Computed values

Task: estimate the LDA result for rock salt BaO.
Answer: atomic volume 20 Å³/atom

Q: What does HSE06 give for tetragonal Zr6RuRh (space group I4/mmm)?
A: The atomic volume is 20 Å³/atom.

Task: estimate the PET-OMat-S (machine-learned potential) result for monoclinic La4AgS7 (space group C2/m).
Answer: atomic volume 25 Å³/atom

Q: What does PET-OMat-S (machine-learned potential) give for PdSi (space group P4/nmm)?
A: The atomic volume is 14 Å³/atom.
In experiments on PdSi (Pnma), the volume is 14.51 Å³/atom (diffraction).

Q: What does r2SCAN give for half-Heusler MnNiSb?
A: The atomic volume is 17 Å³/atom.
Experiment gives it a volume of 17.29 Å³/atom (diffraction).